Computed values

## lanthanum aluminum selenide La5AlSe4 (space group I4/m, tetragonal)
HSE06 results
calculated band gap: 0.0 eV

## strontium hafnium tin oxide Sr4Hf3SnO12 (space group P-1, triclinic), La at the Sr position (La_Sr), 2i site at (0.5, 0.03, 0.25), under the growth conditions most favorable for the defect
r2SCAN with HSE06 band edges results
formation energy with Fermi level at valence band top (charge +1): -3.20 eV
formation energy with Fermi level at valence band top (charge -1): 7.14 eV

## lead ruthenium tantalum oxide Pb2RuTaO6 (space group P4/mmm, tetragonal), under 5 GPa
HSEsol results
largest spin moment on one atom: 0.767 μB

## ordered BeSn0.5Ge0.5As2 (space group I-4, tetragonal), Al at the Ge position (Al_Ge)
r2SCAN with HSE06 band edges results
transition level above valence band (0/-1): 0.03 eV
transition level below conduction band (0/-1): 1.28 eV

## rubidium yttrium protactinium sulfide Rb3Y2PaS6 (space group C2/m, monoclinic)
r2SCAN+rVV10 results
mean Bader charge (Rb): 0.78 e
mean Bader charge (Y): 1.96 e
mean Bader charge (Pa): 2.14 e
mean Bader charge (S): -1.40 e

## Co2RhIr3 (space group R-3m)
r²SCAN results
volume: 13 Å³/atom

## calcium magnesium sulfide CaMg5S6 (space group C2/m, monoclinic)
r²SCAN results
mean on site force constant (Ca): 118 N/m
mean on site force constant (Mg): 72 N/m
mean on site force constant (S): 107 N/m

## bismuth triazide (Bi(N3)3) (space group P-1, triclinic)
r2SCAN+rVV10 results
electron mass (at 6° from c): 0.45 m_e
electron mass (at 17° from the normal to the bc plane): 5.9 m_e
electron mass (at 12° from the normal to the ac plane): 15 m_e

## lithium erbium tetraphosphate (LiErP4O12) (space group C2/c, monoclinic)
r²SCAN results
isochoric specific heat at 298 K: 0.570 J/(g K)

## chalcopyrite lithium indium selenide (space group I-42d, tetragonal)
HSE06 results
calculated least direct gap: 2.57 eV
calculated band gap with spin-orbit coupling: 2.45 eV
observed: LiInSe2 (Pna21): band gap = 2.83 eV (300 K, UV-vis-NIR transmission), band gap = 2.86 eV

## calcium hafnium oxide CaHf3O7 (space group Cmcm, orthorhombic)
HSE06 results
calculated band gap: 5.5 eV

## RhIrIn2 intermetallic (space group Fm-3m, cubic)
r²SCAN results
remark: with spin-orbit coupling
energy above competing phases: 52 meV/atom